Simulation summary

formula & space group & case & measured & functional & result \\
\hline
Cd$_6$GeO$_8$ & Fm$\bar{3}$m, #225 & - & - & HSE06 & calculated min. direct gap 1.43 eV \\
KBeAs (potassium beryllium arsenide) & P$\bar{6}$m2, #187 & - & - & HSE06 & calculated min. direct gap 1.81 eV; bandgap calculated with spin–orbit coupling (SOC) 1.61 eV \\
Tl$_2$BaMo$_2$O$_8$ (thallium barium molybdenum oxide) & R$\bar{3}$m, #166 & - & - & r²SCAN & calculated min. direct gap 3.99 eV; bandgap calculated with spin–orbit coupling (SOC) 3.86 eV \\
LaSe$_2$ (lanthanum selenide) & Pma2, #28 & - & LaSe2 (P21/c): band gap 1.06 eV (film, optical transmission) & HSE06 & calculated min. direct gap 1.19 eV; bandgap calculated with spin–orbit coupling (SOC) 0.51 eV \\
2H-VS$_2$ & P6$_3$/mmc, #194 & - & - & HSE06 & calculated min. direct gap 0.58 eV \\
LiGeTaO$_5$ & P2$_1$/c, #14 & - & - & HSE06 & calculated min. direct gap 5.56 eV; bandgap calculated with spin–orbit coupling (SOC) 5.51 eV; calculated minimum vertical band gap in the presence of SOC 5.51 eV \\
Cu$_3$AsS$_{1.5}$Se$_{2.5}$ & I$\bar{4}$2m, #121 & statistically disordered mixed crystal & - & HSE06 & calculated min. direct gap 0.24 eV \\
melilite-type Ba$_2$CdGe$_2$O$_7$ & - & - & - & HSE06 & calculated min. direct gap 4.77 eV \\
AgBiS$_2$ (silver bismuth sulfide) & I4$_1$/amd, #141 & - & AgBiS2 (alloy, Fm-3m): band gap 0.98 eV (295 K, UV-Vis-NIR absorption) & HSE06 & calculated min. direct gap 0.87 eV; bandgap calculated with spin–orbit coupling (SOC) 0.00 eV \\
K3UCl7 & Cm & - & - & HSE06 & calculated min. direct gap 3.23 eV \\
gamma-CuBr & F-43m & - & band gap 2.98 eV (zincblende) & B3LYP & calculated min. direct gap 2.35 eV \\
Cs$_3$LaY$_2$Se$_6$ (cesium lanthanum yttrium selenide) & C2/m, #12 & - & - & r²SCAN+rVV10 & calculated min. direct gap 2.57 eV \\
Ca$_2$FeAlO$_5$ (calcium iron aluminum oxide) & Ima2, #46 & - & - & r²SCAN+U & calculated min. direct gap 2.32 eV \\
paraelectric Sn$_2$P$_2$S$_6$ & - & - & - & r²SCAN & calculated min. direct gap 2.17 eV; bandgap calculated with spin–orbit coupling (SOC) 1.99 eV \\
Li$_2$TaSbO$_6$ & R3, #146 & - & - & r²SCAN & calculated min. direct gap 4.24 eV \\
Tl2Ge2O7 & P21/c & - & - & HSE06 & calculated min. direct gap 2.34 eV; bandgap calculated with spin–orbit coupling (SOC) 2.00 eV \\